{"compound": "monoclinic Ag2PbTiF8", "space_group": "P2/m, #10", "method": "r2SCAN meta-GGA", "theoretical spin-orbit-corrected direct band-gap energy [eV]": 2.00}
{"compound": "tetragonal Tl2TiBr2F4", "space_group": "I4/mmm, #139", "method": "r2SCAN meta-GGA", "theoretical spin-orbit-corrected direct band-gap energy [eV]": 2.47}
{"compound": "monoclinic CdSn2Cl6", "space_group": "C2/m, #12", "method": "r2SCAN+rVV10", "theoretical spin-orbit-corrected direct band-gap energy [eV]": 3.34}
{"compound": "orthorhombic PtSnSe", "space_group": "Pca21, #29", "method": "r2SCAN meta-GGA", "theoretical spin-orbit-corrected direct band-gap energy [eV]": 0.70}
{"compound": "monoclinic Cs2K3TlBr6", "space_group": "C2/m, #12", "method": "r2SCAN+rVV10", "theoretical spin-orbit-corrected direct band-gap energy [eV]": 3.92}
{"compound": "KAc2AlO5", "space_group": "I4/mcm", "method": "r2SCAN meta-GGA", "theoretical spin-orbit-corrected direct band-gap energy [eV]": 4.46}
{"compound": "Cs3Bi2Br9 perovskite", "method": "r2SCAN+rVV10", "theoretical spin-orbit-corrected direct band-gap energy [eV]": 2.07, "measured": "optical gap 2.84 eV (at the exciton peak, at room temperature, by spectroscopic ellipsometry, on a single crystal)"}
{"compound": "monoclinic Pb5Sn3Br16", "space_group": "Cm, #8", "method": "r2SCAN+rVV10", "theoretical spin-orbit-corrected direct band-gap energy [eV]": 2.33}